| formula | symmetry | system | method | remark | result | experiment |
|---|---|---|---|---|---|---|
| ZrHfS₂Te₂ | - | nanosheet, uniaxial strain of +1% in the sheet plane, transverse to the shortest primitive vector | r2SCAN | - | a-axis length 3.804 Å; cell parameter along the b axis 6.665 Å; average nearest-neighbor distance ⟨dNN⟩ 2.661 Å; height difference Δz between the highest and lowest atoms 3.743 Å; shortest S nearest-neighbour distance 2.540 Å; largest S–ligand distance in the first coordination shell 2.587 Å | - |
| K2Te5 | C2/m | - | LDA | - | Voigt–Reuss–Hill shear modulus 8.91 GPa; VRH-averaged elastic modulus E 23.97 GPa; VRH Poisson's ratio 0.346; longitudinal sound velocity vl (polycrystalline) 2.772 km s⁻¹; isotropic aggregate VS 1.345 km s⁻¹; elastic Debye temperature θD 138.2 K | - |
| Al₂Ga₅Mg₅ | C2/m | - | r2SCAN | - | C46 2.2 GPa | - |
| C14H12ClNO2 | P-1 | - | r²SCAN+rVV10 | - | Vzz at the N nucleus -8.07 ×10²¹ V/m²; asymmetry parameter of the electric field gradient at N 0.48; N quadrupolar coupling constant CQ (absolute value) 3.99 MHz; highest pure quadrupole resonance frequency of nitrogen 3.47 MHz; Vzz at the Cl nucleus 34.5 ×10²¹ V/m²; asymmetry parameter of the electric field gradient at Cl 0.11 | - |
| Mn₂Sr₂OTe₂F₂ | I4/mmm | -1% strain applied along the [110] axis | r²SCAN+rVV10 | - | volume per atom 20 Å^3/atom | - |
| PuLiCs₂At₆ | Fm3̄m | - | r²SCAN+rVV10 | - | Vzz at the Cs nucleus -0.32 ×10²¹ V/m²; asymmetry parameter of the electric field gradient at Cs 0.00; Cs quadrupolar coupling constant CQ (absolute value) 0.026 MHz; highest pure quadrupole resonance frequency of cesium 0.006 MHz; Vzz at the Li nucleus 0.00 ×10²¹ V/m²; Vzz at the At nucleus 28.2 ×10²¹ V/m² | - |
| Pd₈Fe | I4/mmm | - | PBEsol | - | minority-spin electron-phonon coupling constant λ 0.35; electron–phonon transport coupling constant λtr for minority-spin carriers 0.39 | - |
| Pt₃NdB | P4mm | - | HSE06 | - | ratio of electrical conductivity to relaxation time at 300 K without doping 350 ×10¹⁸ per Ω m s; ratio of electrical conductivity to relaxation time at 600 K without doping 350 ×10¹⁸ per Ω m s; ratio of electrical conductivity to relaxation time at 900 K without doping 350 ×10¹⁸ per Ω m s | - |
| Rh₂Sb | Pnma | Vac_Rh[0] defect (site 2 of 2), calculated in a cell of 24 atoms | r2SCAN | - | DOS within ~0.4 eV of EF 0.598 states/eV per atom | - |
| RhNi₃O₆ | R3̄ | - | r²SCAN+U | - | dNN(Rh–O) 1.93 Å; dNN(Ni–O) 1.96 Å | - |
| CrB-type ScSi | Cmcm | +3% equibiaxial strain in (100), other strain components zero | HSE12s | - | DOS within ~0.2 eV of EF 0.429 states/eV per atom; ⟨vF⟩ 5.615 10⁵ m/s | - |
| AlGaB₂P₄ | Amm2 | ε_biax = -1% in the (001) plane | HSE06 | - | min. optical phonon freq. at Γ (imag. as negative) 110.6 cm⁻¹ | - |
| Al₃Ga₂NiHf₃ | P6̄2m | - | r2SCAN | - | g(EF) 0.62 per eV per atom | - |
| AgGaTe2 | I-42d | - | Boltzmann equation in r²SCAN | - | r2SCAN BTE coherent share of κ_lat at 300 K 5.00 %; max/min LTC anisotropy at 300 K (DFT-r2SCAN + BTE) 1.02; lowest directional κL at 300 K (r2SCAN, phonon BTE) 1.69 W/(m K); r2SCAN Boltzmann-equation mean phonon linewidth relative to frequency at 300 K 3.11 %; mean phonon thermal conductivity at 300 K calculated with the r2SCAN functional 1.7 W/(m K) | thermal conductivity = 1.94 W/(m K) (polycrystal, 295 K, laser flash) |
| CaPdAu3 | Cmcm | - | r2SCAN | - | unscreened Drude plasma energy 4.26 eV; minimum unscreened plasma energy over polarizations 3.81 eV; lowest plasmon energy 8.87 eV; localized surface plasmon resonance quality factor −ε1/ε2 at 633 nm 0.32; solar-weighted absorptance of an optically thick sample 40 %; visible light transmission (VLT) through a 10 nm film 31 % | - |
| HgMnO3 | P-1 | - | r²SCAN+U | - | electron effective mass along a direction 16° from the reciprocal axis c* 0.65 mₑ; electron effective mass me* at 16° from a 0.80 mₑ; effective mass of electrons (16° from the normal to the a–c plane) 2.6 mₑ | - |
| rock-salt SrTe | - | T/K = 300 | r²SCAN+rVV10 | - | cubic anharmonic force as a percentage of the harmonic force at classical thermal displacements 19; 100 × τ_4ph⁻¹/τ_total⁻¹ for heat-carrying modes 16; percent of lattice heat conduction due to interband phonon tunneling 0.00 | - |
| brucite (MgO₂H₂) | - | - | r²SCAN+rVV10 and r²SCAN | - | electron–LO-phonon coupling constant αe 2.12; Eb (electron polaron) 192 meV; polaron-renormalized electron effective mass 0.69 mₑ; valence-band Fröhlich constant 5.55; average energy of the polar longitudinal-optic modes 88 meV | - |
| VInO₄-III | - | vacancy-mediated In self-diffusion, ion charge: 3, path: the easiest | HSE06 on a learned potential's paths | - | migration energy barrier 1.90 eV | - |
| Pb₃GeO₅ | P2₁ | - | r2SCAN | without LO-TO splitting | highest Γ-point phonon frequency 759 cm⁻¹ | - |
| Cd₄Se₃S | Pmn2₁ | - | r²SCAN+rVV10 | - | ρ_calc 5.42 g cm⁻³; energy above the convex hull of competing phases 2 meV/atom; atomisation energy per atom 2.79 eV/atom | - |
| ilmenite-type MgGeO₃ | R3̄ | - | HSE06 | - | magnetization M 0.0 μ_B/atom | - |
| Al₂Ni₃Y | P6/mmm | - | r2SCAN | - | ε2 at 3 eV excluding the intraband (Drude) term 9.9; ε2 at 5 eV excluding the intraband (Drude) term 6.5 | - |
| In3Ga5P7As | Cm | - | r2SCAN | - | a-axis length 27.12 Å; cell parameter along the b axis 3.974 Å; c-axis lattice parameter 6.915 Å | - |